At the r2SCAN level, AuGa4PtSr2 (Amm2) shows a real part of the dielectric constant at a wavelength of 633 nm of -6.0 and an imaginary dielectric function ε2(633 nm) of 14. At the HSE06 level, I6NiTl2 (C2/m) shows a calculated bandgap energy of 0.00 eV. At the HISS+SOC level, Pb2SeTe (R-3m) (under biaxial strain of +3% in the (0001) plane) shows a calculated bandgap energy of 0.00 eV. In experiments on unstrained PbSe0.5Te0.5 (alloy, Fm-3m), the band gap is 0.3 eV (300 K, optical gap). At the r2SCAN level, Ca3PtSr (Cmmm) shows a resistivity × MFP, worst axis of 36.7 ×10⁻¹⁶ Ω m². At the r2SCAN+U level, Cr2F12Li3Na3 garnet shows a mean atomic volume of 11.5 Å³ per atom. As measured, Cr2F12Li3Na3 (Ia-3d) has a volume of 11.71 Å³/atom (diffraction). At the r2SCAN+U level, Mn4O9W2 (Cc) shows a calculated bandgap energy of 1.52 eV. At the r2SCAN level, Ba5Pt2Zn5 (C2/m) shows a mean atomic volume of 31.2 Å³ per atom. At the PET-OMAD-S (machine-learned potential) level, the neutral In vacancy (site 3 of 4) in In11La3Pd (P4/mmm) (30-atom supercell, elemental reference states) shows a defect formation enthalpy ΔHf of 0.90 eV. At the r2SCAN+U level, Co2O8P2Ra (P-3) shows a calculated minimum direct band gap of 4.01 eV. According to r2SCAN+rVV10, InNa3Pa2Te6 (C2/m) has an occupation n_5s per In atom of 1.8, a centroid of the occupied In 5s PDOS (E_VBM = 0) of -3.28 eV, an occupation n_5p per In atom of 1.3, an occupation n_6d per Pa atom of 2.5, an occupation n_5f per Pa atom of 1.8 and a centroid of the occupied Pa 5f PDOS (E_VBM = 0) of -1.05 eV. According to r2SCAN, GaO3PS (P1) has a B/G of 1.35, a longitudinal speed of sound of 4.42 km/s, a transverse sound velocity of 2.70 km/s, a mean sound speed of 2.98 km/s, a Debye temperature of 346 K and a theoretical minimum κL of 0.83 W/mK. At the SevenNet-l3i5 (machine-learned potential) level, fluorite-type platinum dialuminide (Fm-3m) (-2.4% [111] uniaxial strain) shows a wavenumber of the lowest-lying optical phonon at the Brillouin zone centre (negative if imaginary) of 193.7 cm-1. According to r2SCAN, Ag2Au4LaMg (R-3m) has a real part of the dielectric constant at a wavelength of 633 nm of -12 and an imaginary dielectric function ε2(633 nm) of 17. According to r2SCAN, Ir3K2NpO12 (R-3m) has a principal component of the electric field gradient at the potassium site of 0.13 ×10²¹ V/m², a K quadrupolar coupling constant CQ (absolute value) of 0.195 MHz and a maximum potassium nuclear quadrupole resonance (NQR) frequency of 0.097 MHz. At the r2SCAN+rVV10 level, melt-quenched amorphous Zr–Ti–Sr–Si–O (10.5 at.% Zr, 10.1 at.% Ti, 8.3 at.% Sr, 7.2 at.% Si and 63.9 at.% O) (remark: a learned potential made the glass; this method failed its lab check; its conductivities tend to be low) shows a thermal conductivity (Allen-Feldman, 100 K) of 0.409 W/mK, a thermal conductivity (Allen-Feldman, 150 K) of 0.556 W/mK, a thermal conductivity (Allen-Feldman, 200 K) of 0.661 W/mK, a thermal conductivity (Allen-Feldman, 250 K) of 0.735 W/mK, a thermal conductivity (Allen-Feldman, 400 K) of 0.858 W/mK and a thermal conductivity (Allen-Feldman, 500 K) of 0.897 W/mK. According to r2SCAN, CuGaMgSc (F-43m) has a real part of the dielectric constant at a wavelength of 633 nm of -3.2 and an imaginary dielectric function ε2(633 nm) of 12. At the r2SCAN+rVV10 level, cubic GaP (100) grown on tetragonal AlInAs2 (001) [zincblende (100)] shows a minimum atom–atom distance between film and substrate of 2.36 Å. At the a fit to the RPA's screening (on r2SCAN's bands) level, potassium oxide (Pnma) shows an inverse screening length of 1.31 Å⁻¹. At the r2SCAN level, LaSiAs3 (Pbca) shows a CIELAB lightness L* of 60, a colour parameter a* of -1, a yellowness (b*) of -9 and a CIELAB chroma of 9. At the r2SCAN level, sodium zinc fluoride (Pnma) shows a static dielectric constant of 9.1. According to r2SCAN+rVV10 with HSE06 band edges, Se on Hg's site in MgHg2Se3 (Imm2) (in the growth that favours it most) (remark: further charges may be stable) has a formation energy for EF in the middle of the band gap of 1.51 eV. According to r2SCAN+rVV10, Br4Cs2I2Re (I4/mmm) has an average electron effective mass of 4.40 mₑ. At the PET-OMat-S (machine-learned potential) level, A15 trichromium silicide (under biaxial strain of -1.2% in the (001) plane) shows a wavenumber of the lowest-lying optical phonon at the Brillouin zone centre (negative if imaginary) of 213.2 cm-1. According to r2SCAN, Cd6STe5 (P3m1) has a mean atomic volume of 33.6 Å³ per atom.